Computed values

At the WC level, Na3TeF [Pm-3m] shows a theoretical minimum direct energy gap of 2.416 eV.
At the GGA-PBEsol level, Co substituting for Mo in Mo3Al2C [P4132] (1 in 12) shows an average DOS within approximately ±0.4 eV of the Fermi level of 0.637 states/eV per atom.
In the lab, Cs3Bi2Br9 (P-3m1) shows a volume of 38.79 Å³/atom (diffraction). At the r²SCAN+D3 level, Cs3Bi2Br9 [P-3m1] shows a volume per atom of 38.4 Å3/atom.
According to r²SCAN+rVV10, BiTeCl [P3m1] has a layer exfoliation energy of 16.0 meV/Å^2, a layer exfoliation energy (ΔE_exf) of 84 meV atom⁻¹, a work function difference ΔΦ between the two faces of the monolayer of 0.97 eV and a layer height h from lowest to highest nucleus of 3.37 Å.
At the r²SCAN level, a CaEuAgSi3(110) slab [Fmmm] shows a vacuum work function of 3.52 eV.
At the GGA-PBEsol level, Mg3Ga2O6 [R3m] (on the lattice of Mg3In2O6) (remark: doubtful) shows a directional harmonic mean hole mass ⟨1/mh*⟩⁻¹ of 3.390 m_0.
At the r²SCAN level, half-Heusler LuNiBi (at T = 600 K) shows a phonon thermal conductivity of 6.1 W m⁻¹ K⁻¹, a lattice contribution to thermal conductivity in the isotopically pure limit of 6.1 W m⁻¹ K⁻¹, a phonon thermal conductivity for a grain size of 100 nm of 4.2 W m⁻¹ K⁻¹, a phonon thermal diffusivity Dph of 3.2 mm²/s, a ρc_v of 1.92 MJ/(m³ K) and a heat-capacity-weighted anharmonic linewidth (% of frequency) of 2.0.
In experiments on Bi2TeO6 (phase not stated), the static permittivity is 56 (ceramic, sintered in oxygen, microwave frequency). At the r²SCAN level, Bi2TeO6 [P21/c] shows a total (electronic + ionic) dielectric constant of 14.1.